Calculated properties

YIr3B(221) surface (No. 221) by r²SCAN+rVV10 -> WF 4.47 eV
MgPaUO6 (No. 163) by r2SCAN -> hull distance 38 meV/atom, cohesive energy 6.90 eV atom⁻¹, density ρ 8.03 g/cm^3, heat of formation with spin-orbit effects included -3.529 eV atom⁻¹
Ir2PdZn8 (No. 65) by r2SCAN -> Ir-5d N(E_F) per eV per Ir atom 0.68, Pd-4d N(E_F) per eV per Pd atom 0.13, Zn-3d N(E_F) per eV per Zn atom 0.010
Mg3PdPt2 (No. 123) by r2SCAN -> intensity reflection coefficient at 450 nm 60 %, intensity reflection coefficient at 550 nm 61 %, intensity reflection coefficient at 633 nm 67 %, intensity reflection coefficient at 650 nm 67 %
ZrTi2Ni2Pd2As4 (No. 6), electrons as charge carriers by r²SCAN+SOC (remark: The undoped crystal's own electrons and holes change the coefficient by 10 μV/K or more up to 10²¹ per cm³ at 300 K, up to 10²¹ at 600 K and up to 10²¹ at 900 K, and the second set's often at heavier doping and lower temperature too. Those values, of which some even have their sign reversed, hang on the overlap, and on giving electrons and holes the same relaxation time. r2SCAN can close a real gap. HSE06 gives these bands no gap) -> S (900 K, doping 1e+18 cm⁻³) 3 μV K⁻¹, S (900 K, doping 1e+19 cm⁻³) 2 μV K⁻¹, S (900 K, doping 1e+20 cm⁻³) -1 μV K⁻¹, S (900 K, doping 1e+21 cm⁻³) -31 μV K⁻¹
CaGa2S4 (P21/c) by r2SCAN -> mean Ca Bader volume 14.2 Å³, mean Ga Bader volume 12.2 Å³, mean S Bader volume 30.2 Å³
Mn2Fe3Al4 (P-3m1), at 12 GPa by HSE06 -> electronic DOS in a window of about ±0.2 eV centered on the Fermi energy 0.234 states/eV per atom, spin polarization near the Fermi level -17.56 %, max. atomic spin moment m_s 3.665 μB
RbNaTeBr6 (No. 149) by HSE06 -> calculated minimum direct band gap 3.391 eV
Eu4BiI5 (No. 12) by r²SCAN+rVV10 -> electron effective mass m_e* along the b direction 0.20 mₑ, electron mass parallel to the c-axis 0.33 mₑ, effective mass of electrons normal to the (100) plane 3.6 mₑ
LaYbO3 (Pnma) by r2SCAN -> La 5d electron count per atom (filled states) 1.2, barycentre of the filled part of the La 5d band referenced to the valence band edge E_v -2.93 eV, La 4f electron count per atom (filled states) 0.2, barycentre of the filled part of the La 4f band referenced to the valence band edge E_v -2.12 eV, Yb 5d electron count per atom (filled states) 1.1, barycentre of the filled part of the Yb 5d band referenced to the valence band edge E_v -3.05 eV
tetragonal Ba2MgSi2O7 by r2SCAN -> Fröhlich polaron constant α of conduction electrons 2.70, binding energy of the electron polaron 146 meV, polaronic electron mass 0.84 mₑ, hole polaron coupling constant (Froehlich alpha) 13.0, average LO phonon energy 52 meV
CuP2 (No. 14) by PBEsol -> wavenumber of the lowest-lying optical phonon at the Brillouin zone centre (negative if imaginary) 92.41 cm-1, average κ_L at room temperature 4.086 W/mK, average κ_L at room temperature (isotopically pure) 4.099 W/mK [observed: thermal conductivity 4.66 W/(m K) (single crystal, in the basal plane, 300 K, less the electrons' part, steady-state comparative method)]
InGa7As8 (F-43m), Ga vacancy, site 24g at 0.0 0.25 0.25 by r²SCAN with HSE06 band edges -> 0–0 transition energy for hole capture starting from charge state 0 0.60 eV, lattice relaxation energy for hole capture by the 0 charge state 0.31 eV, ⟨ħω⟩ (h⁺ capture, initial q = 0) 13 meV, HR factor S, lower limit (h⁺ capture, charge state 0) 24.4, classical hole capture barrier (q = 0) 0.07 eV
Sr2LaBiO6 (No. 148) by r2SCAN -> minimum bismuth–oxygen bond distance d_min 2.11 Å, minimum lanthanum–oxygen bond distance d_min 2.38 Å, minimum strontium–oxygen bond distance d_min 2.51 Å
La2Mg2Rh4B (No. 139) by r2SCAN -> average net Bader charge per La atom 1.37 e, average net Bader charge per Mg atom 1.51 e, average net Bader charge per Rh atom -1.33 e, average net Bader charge per B atom -0.44 e
MnTaTe4 (C2/m) by r²SCAN+rVV10 -> magnitude of C_Q(Ta) 1036 MHz, highest zero-field quadrupole resonance frequency of the Ta nuclei 210 MHz
IrVSe4 (No. 8) by r²SCAN+rVV10 -> elastic constant C44 43.3 GPa, elastic constant C55 15.4 GPa, elastic constant C66 27.2 GPa, elastic constant C15 -5.3 GPa, elastic constant C25 -9.3 GPa, elastic constant C35 -35.3 GPa
A15 Nb3Pb (Pm-3n) by r²SCAN+D4 -> heat of formation 0.02 eV atom⁻¹ [observed: formation enthalpy -41.6 kJ/mol (high-temperature direct synthesis calorimetry)]
SnMgAg2S4 (P-42m), Nd at the Ag position, Δμ at the growth limit of lowest defect ΔHf by r²SCAN with HSE06 band edges (remark: further charges may be stable) -> formation energy (E_F = E_g/2) 1.98 eV
NpSi2 (No. 141) by r2SCAN -> Np-6d N(E_F) per eV per Np atom 0.37, Np-5f N(E_F) per eV per Np atom 1.03, Si-3p N(E_F) per eV per Si atom 0.20
NiAu6Zn (P4/mmm) by r2SCAN -> resistivity–mean free path product along the worst axis 11.0 ×10⁻¹⁶ Ω m², spin polarisation of the current 10 %
BaBiBO4 (P21/m) by r2SCAN -> magnitude of C_Q(Bi) 546 MHz, highest zero-field quadrupole resonance frequency of the Bi nuclei 89.0 MHz, V_zz at the B nucleus 0.50 ×10²¹ V/m², (V_xx − V_yy)/V_zz at the B site 0.32, magnitude of C_Q(B) 0.495 MHz, highest zero-field quadrupole resonance frequency of the B nuclei 0.252 MHz
IrSbS (No. 61), self-localized hole by r2SCAN (remark: no self-trapped carrier was found) -> E_ST 0.00 eV
Ti3O2 (No. 167) by r2SCAN -> room-temperature resistivity 71.0 uOhm cm
Y6AuSe2S3 (C2/m) by r2SCAN -> modulus of rigidity 47.1 GPa, E 118 GPa, Poisson ratio 0.26, density ρ 5.95 g/cm^3, bulk modulus B 81.3 GPa, universal anisotropy index (5G_V/G_R + K_V/K_R − 6) 1.1
SrIn2P2 (No. 194), point defect V_P by r²SCAN+rVV10 with HSE06 band edges -> donor level (0/+) above E_v 0.19 eV, donor level (0/+) below E_c 0.83 eV, acceptor level (-/0) above E_v 0.42 eV, acceptor level (-/0) below E_c 0.60 eV, double acceptor level (2-/-) above E_v 0.87 eV, double acceptor level (2-/-) below E_c 0.15 eV
KNb3O8 (No. 63), point defect V_Nb, 4c site (0, 0.76, 0.25) by r²SCAN with HSE06 band edges -> 0–0 transition energy for hole capture starting from charge state -2 2.59 eV, classical hole capture barrier (q = -2) 0.11 eV
GdAg2InO4 (P-3m1) by r2SCAN -> DOS effective mass m_d* of the conduction band 0.40 mₑ, N_c at room temperature 6.4e+18 cm⁻³, energy of the next same-spin conduction band above the lowest conduction band 2.23 eV, effective mass of holes 1.7 mₑ, hole density-of-states effective mass 8.4 mₑ, effective valence band density of states (300 K) 6.1e+20 cm⁻³
Ba2SiSe5 (Cm) by SevenNet-l3i5 (machine-learned potential) -> wavenumber of the lowest-lying optical phonon at the Brillouin zone centre (negative if imaginary) 36.29 cm-1
kagome Fe3Sn2, isolated Cu solute atom by r2SCAN (remark: it replaces Fe) -> solution enthalpy at the solid solubility limit 0.13 eV, relaxation volume ΔV_rel 0.7 Å³ per solute atom
Ag2CO3(11-1) surface (No. 11), outermost layer AgO, subsurface C by r2SCAN -> vertical relaxation of surface silver (negative towards the centre of the slab) -0.03 Å, vertical relaxation of surface oxygen (negative towards the centre of the slab) 0.05 Å
Gd3CBr5 (No. 2) by r²SCAN+rVV10 -> heat of formation -1.79 eV atom⁻¹